DFT results

crystal  space group  system  functional  result  experiment
film of P4/ncc tristrontium silicate (101) on R-3m bismuth selenide (0001)  -  -  r2SCAN+rVV10 with HSE06 band edges  valence offset (film less substrate) -1.20 eV  -
rhombohedral Y3O3S  R-3  -  HSE06 + SOC  undoped Seebeck coefficient with scattering by density of states (900 K) -744 μV/K  -
tetragonal cadmium diarsenide  I4122  -  r2SCAN+D4 with independent particles and HSE06's gap, at long wavelengths  long-wave birefringence by independent particles 0.165; long-wave refractive index by independent particles 3.49  size of the birefringence = 0.3 (at 10000 nm, optically positive, infrared dispersion of the refractive indices)
orthorhombic K4P3  Cmcm  CB electrons  HSE06 + SOC  Seebeck coefficient at 900 K (doping 1e+18 per cm³) 0 μV/K; Seebeck coefficient at 900 K (doping 1e+19 per cm³) 0 μV/K; Seebeck coefficient at 900 K (doping 1e+20 per cm³) 1 μV/K; Seebeck coefficient at 900 K (doping 1e+21 per cm³) 9 μV/K  -
cubic YbRbFr2F6  Fm-3m  -  r2SCAN shifted to the HSE06 gap  onset of direct absorption at 10 per μm 10.22 eV; direct absorption at 589 nm 0.00 per μm; efficiency of an ideal solar cell 0.5 μm thick by direct absorption 0.0 %  -
Cd5Hg3S8  P3m1  -  WC  calculated smallest direct gap 0.404 eV  -
cubic Ni2TiMg  Fm-3m  on the lattice of MgZrNi2  r2SCAN  mean distance to the nearest neighbour 2.688 Å; mean distance from the Ti site to its 8 nearest neighbours 2.688 Å  -
Im-3m chromium (100)/R-3m Ba2NF (10-14) stack  -  -  r2SCAN+rVV10  shortest distance across 1.82 Å; interface dipole 2.79 eV  -
tetragonal NiTi2B2  P4/mbm  Fe on the Ni site (Fe(Ni)), 1 in 8  BEEF-vdW  density of states within about 0.4 eV of the Fermi level 0.622 states/eV per atom  -
Cs3ThNp2Se6  C2/m  -  r2SCAN+rVV10  sizes of spin moments (with spin-orbit coupling, Np) 3.68 μB; net spin moment (with spin-orbit coupling) 8.63 μB per formula unit  -
monoclinic Sn2In3Ag4  C2/m  -  r2SCAN  elastic constant (C44) 12.1 GPa; elastic constant (C55) 20.1 GPa; elastic constant (C66) 7.2 GPa; elastic constant (C15) -1.1 GPa; elastic constant (C25) 14.3 GPa; elastic constant (C35) 8.9 GPa  -
triclinic N2H8SnP4O13  P-1  119Sn Mössbauer spectrum  r2SCAN+rVV10  isomer shift against CaSnO3 or SnO2 (Sn) -0.18 mm/s; quadrupole splitting (Sn) -0.40 mm/s; field gradient Vzz (Sn) 4.84 ×10²¹ V/m²; field gradient's asymmetry (Sn) 0.21  -
tetragonal Ga2Nb5As  I4/mcm  -  r2SCAN  absorption of a small sphere in water (400 to 700 nm) 12 μm²/μm³; absorption of a small sphere in water (700 to 1350 nm) 4.6 μm²/μm³  -
InGa3As3Sb  P3m1  -  PBE0  calculated smallest direct gap 0.794 eV  -
cubic TiHf3N4  Pm-3m  -  r2SCAN  mean linear thermal expansion (100 K) 3.0 ppm/K; mean linear thermal expansion (200 K) 5.1 ppm/K; mean linear thermal expansion (300 K) 6.4 ppm/K; mean linear thermal expansion (400 K) 7.0 ppm/K; mean linear thermal expansion (500 K) 7.4 ppm/K; mean linear thermal expansion (700 K) 7.8 ppm/K  -
W2Mo2Ge3Si5  P4mm  -  LDA  density of states within about 0.4 eV of the Fermi level 0.169 states/eV per atom  -
rhombohedral FeMn3Ti2  R-3m  -  PBEsol  lowest optical phonon at the zone centre (negative if imaginary) 184.3 cm⁻¹  -
tetragonal CuPt4Y2Si3  P-4m2  -  r2SCAN  colour CIELAB (L*) 75; colour CIELAB (a*) -1; colour CIELAB (b*) 10; colour CIELAB (C*) 10  -
orthorhombic Al2Ga5InP2As6  Fmm2  -1.5% biaxial strain in the (001) plane  GLLB-SC  calculated smallest direct gap 1.545 eV  -
monoclinic C22H14BrN3  Cc  -  r2SCAN+rVV10 shifted to the HSE06 gap  onset of direct absorption at 1 per μm 3.17 eV; calculated onset above band gap 0.02 eV; onset of direct absorption at 10 per μm 3.17 eV; direct absorption at 589 nm 0.00 per μm; efficiency of an ideal solar cell 0.5 μm thick by direct absorption 2.2 %  -
tetragonal CaLiP  P4/nmm  -  PBEsol  bulk modulus 53 GPa  -
dehydrated K-natrolite (Al2K2Si3O10)  -  -  r2SCAN  electrons per atom (filled shells, K 3p) 6.0; band centre from the valence band top (filled shells, K 3p) -11.32 eV; electrons per atom (filled shells, Al 3p) 0.7; band centre from the valence band top (filled shells, Al 3p) -3.33 eV; electrons per atom (filled shells, Si 3p) 0.9; band centre from the valence band top (filled shells, Si 3p) -4.01 eV  -
monoclinic SnGa3Pt2Ca2  Cm  -  r2SCAN  states at Fermi level with spin-orbit coupling 0.33 per eV per atom  -
trigonal MoV5  P-3m1  -1.2% biaxial strain in the (0001) plane  OFR2  density of states within about 0.2 eV of the Fermi level 1.456 states/eV per atom; energy relative to the unstrained cell 2.162 meV/atom; mean in-plane stress, positive in tension -1.931 GPa  -